## ε-gallium telluride
r²SCAN and r²SCAN+rVV10 results
electronic permittivity: 8.55
ionic permittivity: 1.69
refractive index: 2.92
birefringence: 0.397
reflectance below the gap: 0.240
electronic polarisability: 10.4 Å³ per formula unit
observed: GaTe (C2/m): electronic permittivity = 6.2

## strontium yttrium tantalate (Sr2YTaO6) (P21/c)
hybrid DFT (HSE06) results
electronic permittivity: 3.84
refractive index: 1.96
birefringence: 0.009
reflectance below the gap: 0.105
electronic polarisability: 16.3 Å³ per formula unit

## Fe2O9Sr3W (C2/m)
hybrid DFT (HSE06) results
electronic permittivity: 4.83
refractive index: 2.20
birefringence: 0.020
reflectance below the gap: 0.140
electronic polarisability: 24.7 Å³ per formula unit

## BO6Sc3 (Cmc21)
hybrid DFT (HSE06) results
electronic permittivity: 3.94
refractive index: 1.98
birefringence: 0.041
reflectance below the gap: 0.109
electronic polarisability: 11.9 Å³ per formula unit

## germanium monoxide (GeO) (Imm2)
hybrid DFT (HSE06) results
electronic permittivity: 3.81
refractive index: 1.95
birefringence: 0.446
reflectance below the gap: 0.104
electronic polarisability: 4.58 Å³ per formula unit
observed: GeO (amorphous): refractive index = 1.78

## BiMoO4 (Pnc2)
hybrid DFT (HSE06) results
electronic permittivity: 6.82
refractive index: 2.61
birefringence: 0.266
reflectance below the gap: 0.199
electronic polarisability: 12.4 Å³ per formula unit

## O8Se3Sr2 (P-1)
hybrid DFT (HSE06) results
electronic permittivity: 2.88
refractive index: 1.70
birefringence: 0.152
reflectance below the gap: 0.067
electronic polarisability: 20.3 Å³ per formula unit

## Ba2AlF7 (C2/c)
DFT (r2SCAN) results
electronic permittivity: 2.21
ionic permittivity: 6.67
refractive index: 1.49
birefringence: 0.013
reflectance below the gap: 0.038
electronic polarisability: 10.9 Å³ per formula unit

## magnesium cobalt sulfide (MgCo2S4) (Fd-3m)
hybrid DFT (HSE06) results
electronic permittivity: 8.40
refractive index: 2.90
birefringence: 0.000
reflectance below the gap: 0.237
electronic polarisability: 19.7 Å³ per formula unit

## yttrium orthosilicate (Y2SiO5) (Pnma)
DFT (r2SCAN) results
electronic permittivity: 3.53
ionic permittivity: 33.2
refractive index: 1.88
birefringence: 0.029
reflectance below the gap: 0.093
electronic polarisability: 10.8 Å³ per formula unit
observed: Y2SiO5 (C2/c): electronic permittivity = 3.16 (greatest principal value, infrared generalized ellipsometry); Y2SiO5 (phase not stated): refractive index = 1.8 (single crystal, at 420 nm)

## palmierite (potassium lead sulfate)
hybrid DFT (HSE06) results
electronic permittivity: 2.76
refractive index: 1.66
birefringence: 0.076
reflectance below the gap: 0.062
electronic polarisability: 16.1 Å³ per formula unit
observed: refractive index = 1.712 (palmierite, at 589 nm)

## C3Ca2Na2O9 (Amm2)
DFT (r2SCAN) results
electronic permittivity: 2.46
ionic permittivity: 4.49
refractive index: 1.57
birefringence: 0.038
reflectance below the gap: 0.049
electronic polarisability: 15.1 Å³ per formula unit
observed: refractive index = 1.555 (shortite, at 589 nm, single listed index)

## beta-strontium imide
hybrid DFT (HSE06) results
electronic permittivity: 4.07
refractive index: 2.02
birefringence: 0.095
reflectance below the gap: 0.114
electronic polarisability: 5.02 Å³ per formula unit

## chalcopyrite copper aluminum disulfide
hybrid DFT (HSE06) results
electronic permittivity: 5.48
refractive index: 2.34
birefringence: 0.016
reflectance below the gap: 0.161
electronic polarisability: 10.5 Å³ per formula unit
observed: refractive index = 2.4 (chalcopyrite)

## lithium disilicate (Li2Si2O5) (Ccc2)
DFT (r2SCAN) results
electronic permittivity: 2.41
ionic permittivity: 2.52
refractive index: 1.55
birefringence: 0.012
reflectance below the gap: 0.047
electronic polarisability: 7.75 Å³ per formula unit
observed: refractive index = 1.547 (low-temperature form, at 589 nm, least principal value)

## Ca2GaO6Sb (P21/c)
DFT (r2SCAN) results
electronic permittivity: 3.92
ionic permittivity: 12.0
refractive index: 1.98
birefringence: 0.010
reflectance below the gap: 0.108
electronic polarisability: 13.5 Å³ per formula unit